Calculated properties

Within r2SCAN with spin–orbit coupling, Pb<sub>4</sub>O(PO<sub>4</sub>)<sub>2</sub> in P2<sub>1</sub>/c, No. 14 is found to have a spin splitting ΔE<sub>VB</sub> of 0.00 meV, a k-linear spin-splitting coefficient of the valence band of 0.00 eV Å, a conduction-band spin splitting of 0.00 meV and a spin-splitting strength α in the conduction band of 0.00 eV Å. The (110) surface of Cu2O in Pn-3m (ending in half a plane of Cu over CuO, from the bulk band edges) was studied in r²SCAN, where its E<sub>vac</sub> − E<sub>VBM</sub> equals 4.61 eV. As measured, Cu2O (Pn-3m) has a surface ionisation energy of 5.15 eV (photoemission threshold). SnNbSe2 in P-6m2 was studied in r²SCAN (remark: metallic, and in good metals electrons carry most of the heat), where its bulk/shear modulus ratio equals 2.43, its speed of sound (longitudinal) equals 3.94 km s⁻¹, its transverse acoustic velocity equals 2.03 km s⁻¹, its average sound velocity equals 2.27 km s⁻¹, its characteristic Debye temperature Θ equals 236 K and its amorphous limit of the lattice thermal conductivity equals 0.54 W/m·K. Within r²SCAN, La<sub>3</sub>BiSe<sub>2</sub> in P-3m1, No. 164 is found to have a net magnetic moment μ of 0.00 μB per atom. Within r²SCAN, Na<sub>3</sub>PaF<sub>8</sub> in I4/mmm, No. 139 is found to have a cell volume per atom of 13.2 A^3/atom. In the lab, it shows a volume of 13.38 Å³/atom (100 K, diffraction). LuIn<sub>2</sub>Sn in P4/mmm, No. 123 was studied in r²SCAN, where its magnitude of C<sub>Q</sub>(In) equals 161 MHz, its highest NQR transition frequency for In equals 26.2 MHz, its V<sub>zz</sub> at the Sn nucleus equals 21.1 ×10²¹ V/m² and its EFG asymmetry (Sn) equals 0.00. ScZrRu<sub>2</sub>(110) in Fm-3m, No. 225 (9.0 Å film) was studied in GGA-PBEsol, where its calculated electronic band gap equals 0.00 eV. Within HSE06 with spin–orbit coupling, p-type carriers in SnNb<sub>3</sub>S<sub>6</sub> in P6<sub>3</sub>22, No. 182 is found to have a thermopower S with 1e+18 carriers/cm³ at 600 K of 23 μV/K, a thermopower S with 1e+19 carriers/cm³ at 600 K of 23 μV/K, a thermopower S with 1e+20 carriers/cm³ at 600 K of 22 μV/K and a thermopower S with 1e+21 carriers/cm³ at 600 K of 18 μV/K. KLiSc2Te4 in Cmcm was studied in HSE, where its calculated E<sub>g</sub>^dir equals 1.61 eV and its calculated SOC-corrected band gap equals 1.01 eV. tetragonal CaTaNO2 in P4/mmm was studied in r²SCAN, where its bulk modulus B equals 218 GPa. Within LDA+U, TiSiO<sub>4</sub> in Pmmm, No. 47 (remark: doubtful) is found to have a CBM effective mass of 1.12 m0. Ca<sub>4</sub>AsS<sub>2</sub>Cl in I4/mmm, No. 139 was studied in r²SCAN, where its energy above the convex hull equals 20 meV/atom, its cohesion energy equals 4.49 eV atom⁻¹ and its ρ<sub>calc</sub> equals 2.85 g/cm³. Aluminum at the zirconium position (Al<sub>Zr</sub>) in 1T-ZrS<sub>2</sub> was studied in HSE, where its (+/-) defect level above the top of the valence band equals 0.36 eV and its (+/-) defect level below the bottom of the conduction band equals 1.31 eV. Sr<sub>2</sub>PN<sub>3</sub> in Cmcm, No. 63 was studied in r²SCAN, where its DOS effective mass m<sub>d</sub>* of the conduction band equals 0.78 m0, its effective density of states at the conduction band edge at 300 K equals 1.7e+19 per cm³, its energy difference between the first and second conduction bands equals 0.63 eV, its effective mass of a hole (m*<sub>h</sub>) equals 1.1 m0, its density of states effective mass of holes equals 2.8 m0 and its VB effective density of states at 300 K equals 1.2e+20 per cm³. MoO<sub>2</sub> in Fm-3m, No. 225 was studied in RPA@r2SCAN, where its energy relative to the Pa-3 phase equals -99.01 meV/atom. P-type carriers in layered double perovskite Cs<sub>4</sub>CdSb<sub>2</sub>Cl<sub>12</sub> was studied in r2SCAN with spin–orbit coupling, where its thermopower S with 1e+18 carriers/cm³ at 900 K equals 724 μV/K, its thermopower S with 1e+19 carriers/cm³ at 900 K equals 526 μV/K, its thermopower S with 1e+20 carriers/cm³ at 900 K equals 327 μV/K and its thermopower S with 1e+21 carriers/cm³ at 900 K equals 126 μV/K.